Simulation summary

1. HfRh5Zn4 in #123: DFT (r2SCAN) absorption of a small sphere in water (400 to 700 nm) 17 μm²/μm³, absorption of a small sphere in water (700 to 1350 nm) 6.7 μm²/μm³
2. Sc5AlB2N8 in P3m1, at 3 GPa: hybrid DFT (HSE06) calculated band gap 2.93 eV
3. Au2GeS3 in #36: hybrid DFT (HSE06) calculated layer band gap 2.34 eV
4. Ti4Mo in #166: LAK volume 17.5 Å³ per atom
5. barium digermanate in #15: DFT (LDA) (remark: doubtful: it includes the strain energy of another functional's geometry) formation energy -2.30 eV per atom
6. hexagonal Tc(10-11) on top of hexagonal GaN(11-20): r2SCAN+rVV10 (remark: this method failed a lab check: work of separation) work of separation 3.16 J/m²
7. Nb3W(PO4)6 in R3: r2SCAN+U electron mass (in the ab plane) 6.3 m_e, electron mass (along c) 6.4 m_e
8. La3InS6 in #36: DFT (r2SCAN) powder d 5.64 pm/V, largest d with pump and harmonic polarised alike 8.41 pm/V, Miller ratio 0.050 pm/V
9. K2CuNbS4 in #70: r2SCAN+rVV10 shifted to the HSE06 gap onset of direct absorption at 1 per μm 3.26 eV, calculated onset above band gap 0.27 eV, onset of direct absorption at 10 per μm 3.44 eV, direct absorption at 589 nm 0.00 per μm, efficiency of an ideal solar cell 0.5 μm thick by direct absorption 2.3 %
10. hexagonal close-packed titanium, substitutional strontium atom, 2.08% Sr: DFT-PBEsol density of states within about 0.4 eV of the Fermi level 1.287 states/eV per atom
11. InNbB2O6 in #31, electrons: r2SCAN + spin-orbit coupling highest power factor over relaxation time (300 K) 9.5 ×10¹⁰ W/(m K² s), highest power factor over relaxation time (600 K) 29 ×10¹⁰ W/(m K² s), highest power factor over relaxation time (900 K) 46 ×10¹⁰ W/(m K² s)
12. cadmium tetraphosphide in #14: HSE06 + spin-orbit coupling undoped Seebeck coefficient with scattering by density of states (600 K) 694 μV/K, undoped Seebeck coefficient with scattering by density of states (900 K) 429 μV/K
13. K2ZnSiTe4 in #15: DFT (r2SCAN) density 4.00 g/cm³, energy above competing phases 7 meV/atom, cohesive energy 2.85 eV/atom
14. Ca13Ir2 in P-1: DFT (r2SCAN) bulk modulus 19 GPa
15. rhombohedral KLaTe2(10-14) on top of cubic In2O3(110): r2SCAN+rVV10 work of separation 1.24 J/m², shortest distance across 2.21 Å, interface dipole 0.02 eV
16. NaCrSe2 in R-3m, at 300 K: DFT (r2SCAN) lattice thermal conductivity (a) 9.2 W/(m K), lattice thermal conductivity (b) 9.2 W/(m K), lattice thermal conductivity (c) 3.1 W/(m K)
17. Y6SnP2Se3 in #12: DFT (r2SCAN) permittivity at 633 nm (ε1) 4.0, permittivity at 633 nm (ε2) 7.2
18. HoPO4 in I41/amd: r2SCAN+rVV10 shear modulus 71 GPa, Young's modulus 187 GPa; vs measured: Young's modulus = 170 GPa (polycrystal, 98% dense)
19. Ni10Cu8O in #164: DFT (r2SCAN) formation energy -0.02 eV per atom
20. TaVGe in #62: DFT (r2SCAN) colour CIELAB (L*) 76, colour CIELAB (a*) 3, colour CIELAB (b*) 0.00, colour CIELAB (C*) 3
21. GaV2O5 in C2/c, at 300 K: r2SCAN+U lattice thermal conductivity (a) 4.5 W/(m K), lattice thermal conductivity (b) 3.9 W/(m K), lattice thermal conductivity (c) 3.1 W/(m K)
22. Ba2MgBiSb in Cmc21, Ba vacancy, site 4a at 0 0.03 0, in the growth that favours it most: r2SCAN+rVV10 with HSE06 band edges formation energy with Fermi level in mid gap 1.87 eV
23. RuOCl2 in Immm, at 6 GPa: PBEsol+DMFT largest lasting moment of a d shell in the paramagnet 0.089 μB, largest instantaneous moment of a d shell 1.506 μB, mass enhancement of the quasiparticles 1.175
24. ordered Cd0.6Hg0.4S0.4Te0.6 in #44: DFT (r2SCAN) lowest optical phonon at the zone centre (negative if imaginary) 20.66 cm⁻¹
25. tetracyanoethylene in #14, at 0.5 GPa: HSE06+D3(BJ) lowest optical phonon at the zone centre (negative if imaginary) 38.07 cm⁻¹
26. germanium disulfide in #72, on the lattice of SiS2: DD-r2SCANH calculated band gap 3.56 eV; vs measured: unstrained GeS2 (phase not stated): band gap = 3.4 eV
27. MnSb2O6 in P42/mnm: r2SCAN+U electron density of states mass 0.30 m_e, effective density of conduction states at 300 K 4.2e+18 per cm³, distance to the next conduction band of its spin 2.00 eV, hole mass 8.5 m_e, hole density of states mass 9.5 m_e, effective density of valence states at 300 K 7.3e+20 per cm³
28. Ti2CrIr2AgAl2 in #115: DFT (r2SCAN) mean interband ε2 from 800 to 2500 nm 24
29. Cs2PbZn2S4 in C2/m: DFT (r2SCAN) static dielectric constant 17.1
30. Nd4O4Se3 in #38: r2SCAN + spin-orbit coupling undoped Seebeck coefficient (a, 900 K) -441 μV/K, undoped Seebeck coefficient (b, 900 K) 609 μV/K, undoped Seebeck coefficient (c, 900 K) 267 μV/K
31. Hf2Rh9Sn in #123: DFT (r2SCAN) plasma frequency 4.63 eV, rms Fermi velocity 4.16 ×10⁵ m/s, resistivity times mean free path 10.2 ×10⁻¹⁶ Ω m², lowest plasma frequency 3.80 eV, highest plasma frequency 4.99 eV, resistivity times mean free path along best axis 8.89 ×10⁻¹⁶ Ω m²
32. Au3SnP7 in #11: r2SCAN + spin-orbit coupling (remark: The undoped crystal's own electrons and holes change the coefficient by 10 μV/K or more up to 10¹⁹ per cm³ at 300 K, up to 10²⁰ at 600 K and up to 10²⁰ at 900 K, and the second set's often at heavier doping and lower temperature too. Those values, of which some even have their sign reversed, hang on the gap, and on giving electrons and holes the same relaxation time. r2SCAN usually makes a gap too narrow. HSE06 gives these bands a gap of 0.47 eV) undoped conductivity over relaxation time (300 K) 0.19 ×10¹⁸ per Ω m s, undoped conductivity over relaxation time (600 K) 1.7 ×10¹⁸ per Ω m s, undoped conductivity over relaxation time (900 K) 4.3 ×10¹⁸ per Ω m s